DFT results

Crystal & Symmetry & Case & experiment & Theory & Remark & Result \\
\hline
C$_4$Nb$_3$Zr & Pm$\bar{3}$m, no. 221 & - & - & GGA-PBEsol & - & enthalpy of formation -0.71 eV/atom \\
anti-CdCl2-type Cs2O & R-3m & at 4.5 GPa & - & PET-OMAD-S (machine-learned potential) & - & lowest q = 0 optical phonon frequency ν$_{opt}$ (minus sign if imaginary) 58.51 cm⁻¹ \\
rock-salt CsI & - & - & CsI (CsCl type, Pm-3m): electronic permittivity 3 (infrared reflectivity oscillator fit) & r2SCAN meta-GGA & - & r2SCAN-calculated ε$_{inf}$ 2.69 \\
Cl$_6$HgPd & P$\bar{3}$1c, no. 163 & - & - & r2SCAN+rVV10 & - & total magnetic moment per atom 0.00 μB/atom \\
cubic perovskite CsCdF3 & - & - & - & r2SCAN meta-GGA & - & electron band mass 0.42 m₀ \\
Ni$_2$ScZr$_3$ & Pmc2$_1$, no. 26 & - & - & r2SCAN meta-GGA & - & enthalpy of formation -0.32 eV/atom \\
GeO$_8$Si$_2$Sn & Cmmm, no. 65 & neutral vacancy on the oxygen sublattice (next to 1 O, 2 Si and 1 Sn), vs. pure elements, 24 atoms/cell & - & BLYP+D3 & doubtful: it includes the strain energy of another functional's geometry & E$_f$ 3.44 eV \\
HfO2: polar orthorhombic HfO2 with 1 Si, 1 Y and 1 H added, and 2 Hf removed, structure 398786 & - & - & - & PBEsol & - & E$_{rel}$ (start = 0) -0.09 eV \\
NiP$_4$W$_3$ & P$\bar{6}$m2, no. 187 & - & - & a learned potential, which relaxed it where DFT didn't & - & average atomic volume at the MLIP-relaxed geometry 13.85 Å³/atom; ML-potential formation energy at its own relaxed geometry -0.383 eV/atom; MLIP E$_{hull}$ (MLIP-relaxed structure) 71 meV per atom \\
HgO$_4$Zn$_3$ & P2$_1$, no. 4 & - & - & HSE06 hybrid DFT & - & calculated band gap E$_g$ 2.01 eV \\
Mg$_2$N$_2$Sr & P$\bar{3}$m1, no. 164 & +1.6% equibiaxial strain in (0001) & - & GGA-PBEsol & - & perpendicular strain ε$_⊥$ along the (0001) normal -0.909 % \\
schiavinatoite (BNbO$_4$) & - & - & - & WC & - & enthalpy of formation -2.75 eV/atom \\
K$_2$Na$_3$Te$_3$ & I4/m, no. 87 & - & - & HSE06 hybrid DFT & - & calculated band gap E$_g$ 0.70 eV \\
Ag$_2$CdSn (010) surface & P2$_1$/m, no. 11 & 9.6 Å slab & - & GGA-PBE & - & surface formation energy 0.44 J m⁻² \\
BrCl$_2$Rb & Pa$\bar{3}$, no. 205 & - & BrCl2Rb (phase not stated): formation enthalpy -116.2 kcal/mol, or -1.26 eV/atom (298 K) & r2SCAN meta-GGA & - & enthalpy of formation -1.23 eV/atom \\
KO$_2$Y & R$\bar{3}$m, no. 166 & - & - & HSE06 hybrid DFT & - & calculated min. direct gap 5.87 eV \\
LiCdSb2 & P4/mmm & - & - & r2SCAN meta-GGA & - & total magnetic moment per atom 0.00 μB/atom \\
ThIr3 & R-3m & - & - & r2SCAN+rVV10 & - & calculated density 18.55 g/cc; decomposition energy ΔE$_d$ (compound minus competing phases) -16 meV per atom; cohesive energy per atom 7.99 eV/atom; DOS at the Fermi level 0.59 per eV per atom \\
BaFeO4 & I41/amd & - & - & r2SCAN+U & - & site magnetic moment (max.) 1.39 μ_B; μ_0M_s 0.00 T; ferromagnetic stabilization energy relative to the lowest competing magnetic order -7 meV per magnetic atom \\
Tl4(OH)Cl3 & R3 & - & - & r2SCAN meta-GGA & - & r2SCAN-calculated ε$_{inf}$ 4.53 \\
LuOs$_2$Si$_2$ (001) surface & I4/mmm, no. 139 & - & - & r2SCAN+rVV10 & - & electron work function 2.84 eV \\
BCl$_2$Hf$_2$ & P6$_3$/mmc, no. 194 & - & - & r2SCAN+rVV10 & - & enthalpy of formation -1.29 eV/atom \\
C & Fd$\bar{3}$m, no. 227 & +0.8% [001] uniaxial strain & unstrained C (Fd-3m): volume 5.67 Å³/atom (303 K, diffraction) & GGA-PBEsol & - & cell volume per atom 5.7 Å³/atom \\
Ta & Im$\bar{3}$m, no. 229 & - & plasma energy 6.2 eV & revPBE & - & DOS near E$_F$ (about ±0.2 eV) 1.353 states/eV per atom; average Fermi velocity 5.838 10⁵ m/s; ħω_p (directional average) 8.615 eV; mean ρ$_0$ × λ over crystal directions 4.350 10⁻¹⁶ Ω m² \\
AlB2-type YB2 & P6/mmm & - & - & GGA-PBEsol & - & stiffness matrix element C33 349.6 GPa; stiffness matrix element C44 172.2 GPa; ħω_p (directional average) 5.279 eV; unscreened plasma energy in the basal plane 5.503 eV; ħω_p,c 4.798 eV; mean ρ$_0$ × λ over crystal directions 11.19 10⁻¹⁶ Ω m² \\
Re$_3$Tc & Pm$\bar{3}$m, no. 221 & - & - & anisotropic Eliashberg theory in PBEsol & - & T$_c$ (aniso. Eliashberg) 10.5 K \\
V3Be2 & P4/mbm & - & - & r2SCAN meta-GGA & - & calculated density 4.96 g/cc; decomposition energy ΔE$_d$ (compound minus competing phases) 84 meV per atom; cohesive energy per atom 4.39 eV/atom; DOS at the Fermi level 0.85 per eV per atom \\
Li$_5$O$_{13}$Tc$_3$ & P6$_3$, no. 173 & - & - & r2SCAN meta-GGA & - & calculated density 3.06 g/cc; decomposition energy ΔE$_d$ (compound minus competing phases) 75 meV per atom; cohesive energy per atom 4.80 eV/atom \\
Hf2Si & I4/mcm & - & formation enthalpy -190 kJ/mol (298 K) & LDA+SOC & doubtful: it includes the strain energy of another functional's geometry & enthalpy of formation -0.78 eV/atom \\
NaCuSiS3 & P21 & - & - & r2SCAN+rVV10 & - & calculated density 2.91 g/cc; decomposition energy ΔE$_d$ (compound minus competing phases) 45 meV per atom; cohesive energy per atom 4.05 eV/atom \\
Bi2O2(TeO3) & Aem2 & - & static permittivity 70 (single crystal, along b, 295 K, AC dielectric measurement) & r2SCAN meta-GGA & - & static dielectric constant κ 31.7 \\
LuS$_2$Tl & R$\bar{3}$m, no. 166 & - & - & r2SCAN meta-GGA & - & cell volume per atom 25.1 Å³/atom \\